First-principles data

β-O₇V₂Zn₂ (C2/m, #12), +3.6% shear, axes [010] and [100]
functional: HSE06+BSE
exciton binding energy (lowest direct state): 1.109 eV
EX (lowest bright state): 2.932 eV
RI at 589 nm (incl. excitons): 2.229

barium zinc fluoride Ba₂ZnF₆ (I4/mmm, #139), -3% biaxial strain in (110), no Poisson relaxation
functional: HSE06+BSE
exciton binding energy (lowest direct state): 1.455 eV
EX (lowest bright state): 7.432 eV
RI at 589 nm (incl. excitons): 1.641

barium iron tantalum oxide Ba₂FeTaO₆ (Fm-3m, #225)
functional: HSE06+BSE
remark: not the ground state
exciton binding energy (lowest direct state): 0.485 eV
RI at 589 nm (incl. excitons): 2.280

AlB₃GaN₅ (R3m, #160), under an applied pressure of 20 GPa
functional: HSE06+BSE
exciton binding energy (lowest direct state): 0.540 eV
EX (lowest bright state): 4.141 eV
RI at 589 nm (incl. excitons): 2.166

SO2 (Aea2)
functional: G0W0+BSE
exciton binding energy (lowest direct state): 4.114 eV
EX (lowest bright state): 3.528 eV
RI at 589 nm (incl. excitons): 1.516
observed: SO2 (Aea2): refractive index = 1.48 (film, at 670 nm, 85 K, two-angle laser interferometry)

magnesium tin fluoride MgSnF₆ (Fm-3m, #225)
functional: HSE06+BSE
exciton binding energy (lowest direct state): 2.636 eV
EX (lowest bright state): 5.670 eV
RI at 589 nm (incl. excitons): 1.430

LuO₄P (P4/nbm, #125)
functional: HSE06+BSE
remark: doubtful
exciton binding energy (lowest direct state): 1.409 eV
EX (lowest bright state): 5.375 eV
RI at 589 nm (incl. excitons): 1.883
observed: LuO4P (I41/amd): refractive index = 1.855 (at 589 nm, along c)

B₂GaLuO₆ (R-3, #148), biaxial ε∥ = +3%, (0001) plane
functional: HSE06+BSE
remark: doubtful
exciton binding energy (lowest direct state): 1.093 eV
EX (lowest bright state): 5.759 eV
RI at 589 nm (incl. excitons): 1.935

SNAS (Al₃NbO₁₄Si₂Sr₃)
functional: HSE06+BSE
exciton binding energy (lowest direct state): 1.760 eV
EX (lowest bright state): 3.947 eV
589 nm reflectivity: 9.115 %
refractive index at a wavelength of 589 nm: 1.865

strontium bismuth oxide SrBi₂O₆ (P-31m, #162), under an applied pressure of 3 GPa
functional: HSE06+BSE
exciton binding energy (lowest direct state): 0.558 eV
EX (lowest bright state): 2.616 eV

strontium hafnium vanadium oxide SrHfV₂O₈ (C2/m, #12), uniaxially strained by +1.5% along [001], zero transverse strain
functional: HSE06+BSE
exciton binding energy (lowest direct state): 1.371 eV
EX (lowest bright state): 3.428 eV
RI at 589 nm (incl. excitons): 2.028

C₆H₁₆Al₂Cl₄N₂ (P-1, #2), uniaxially strained by +1% along [010]
functional: HSE06+BSE
exciton binding energy (lowest direct state): 1.721 eV
EX (lowest bright state): 5.795 eV
RI at 589 nm (incl. excitons): 1.690

magnesium scandium hafnium oxide MgSc₂HfO₆ (R3, #146)
functional: G0W0+BSE
exciton binding energy (lowest direct state): 0.994 eV
EX (lowest bright state): 6.506 eV
RI at 589 nm (incl. excitons): 2.006

BaCO3 (Pmmn)
functional: HSE06+BSE
exciton binding energy (lowest direct state): 2.101 eV
EX (lowest bright state): 5.770 eV
RI at 589 nm (incl. excitons): 1.847
observed: BaCO3 (aragonite type, Pnma): refractive index = 1.62 (average over the principal directions)

AlPO4 (P21)
functional: HSE06+BSE
exciton binding energy (lowest direct state): 1.462 eV
RI at 589 nm (incl. excitons): 1.513
observed: AlPO4 (berlinite, P3121): refractive index = 1.524 (mean of ordinary and extraordinary indices, wavelength not clearly stated)

Al₃Ca₃NbO₁₄Sn₂ (P321, #150)
functional: HSE06+BSE
exciton binding energy (lowest direct state): 1.112 eV
EX (lowest bright state): 3.757 eV
RI at 589 nm (incl. excitons): 1.946

BaSrLaTaO6 (R3)
functional: HSE06+BSE
remark: doubtful
exciton binding energy (lowest direct state): 0.807 eV
EX (lowest bright state): 4.762 eV
RI at 589 nm (incl. excitons): 2.161

rubidium nitride RbN₃ (R-3m, #166), cell parameters taken from KN₃
functional: G0W0+BSE
exciton binding energy (lowest direct state): 3.672 eV
EX (lowest bright state): 6.317 eV
RI at 589 nm (incl. excitons): 1.576

BLiMgO₃ (P-1, #2), cell parameters taken from LiCdBO₃
functional: HSE06+BSE
exciton binding energy (lowest direct state): 1.025 eV
RI at 589 nm (incl. excitons): 1.693

B₂F₂O₃Pb (P31m, #157)
functional: HSE06+BSE
exciton binding energy (lowest direct state): 0.960 eV
EX (lowest bright state): 6.039 eV
RI at 589 nm (incl. excitons): 1.885

wolframite-type GaO₄Ta, biaxial ε∥ = -2.4%, (001) plane
functional: G0W0+BSE
exciton binding energy (lowest direct state): 0.506 eV
RI at 589 nm (incl. excitons): 2.196

K2LiGaF6 (Fm-3m)
functional: HSE06+BSE
exciton binding energy (lowest direct state): 2.210 eV
EX (lowest bright state): 7.189 eV
RI at 589 nm (incl. excitons): 1.515

ceria (CeO2) (Fm-3m)
functional: HSE06+BSE
remark: doubtful
exciton binding energy (lowest direct state): 0.384 eV
RI at 589 nm (incl. excitons): 2.679
observed: refractive index = 2.42 (at 589 nm)

NaCa2InCl6 (R3)
functional: HSE06+BSE
exciton binding energy (lowest direct state): 0.765 eV
EX (lowest bright state): 3.740 eV
RI at 589 nm (incl. excitons): 2.000